Calculated properties

compound  space group  case  experimental value  functional  Sommerfeld parameter γ [mJ/(mol K²)]
PdPt3Ge8  Pm-3m  -  -  PBEsol+DMFT  7.60
C15 NbCo2  -  -  Sommerfeld coefficient 18.9 mJ/(mol K²) (MgCu2 type)  PBEsol+DMFT  13.818
VNb2W3  P4/mmm  -  -  PBEsol+DMFT  10.608
YTiS  P4/nmm  -  -  PBEsol+DMFT  13.287
ScRu2CP  Cmcm  -  -  PBEsol+DMFT  4.450
Fe2Ni  Immm  +1% (010) biaxial strain  -  PBEsol+DMFT  39.96
TiVCo2Sb2  P-4m2  -  -  PBEsol+DMFT  45.672
Rh4Co  I4/m  (110) face, 12.5 Å thin film  -  PBEsol+DMFT  43.200
SrTiNiAs2  I-4m2  at the lattice parameters of SrVNiAs2  -  PBEsol+DMFT  1.785
Ti2GaB6  R-3m  -  -  PBEsol+DMFT  4.626
RhSn2  I4/mcm  -  -  PBEsol+DMFT  2.850
Ti3Ir  Fm-3m  -  Ti3Ir (Pm-3n): Sommerfeld coefficient 22.48 mJ/(mol K²) (from the heat capacity, on a polycrystal)  PBEsol+DMFT  21.072
Nb2Ta  C2/m  -  -  PBEsol+DMFT  9.909
Nb3Mo  Cmcm  -  Nb0.75Mo0.25 (alloy, bcc, Im-3m): Sommerfeld coefficient 4.52 mJ/(mol K²)  PBEsol+DMFT  10.324
NiAu2Zn  Fm-3m  -  -  PBEsol+DMFT  6.972
BaSrNb2O6  Fm-3m  -  -  PBEsol+DMFT  8.32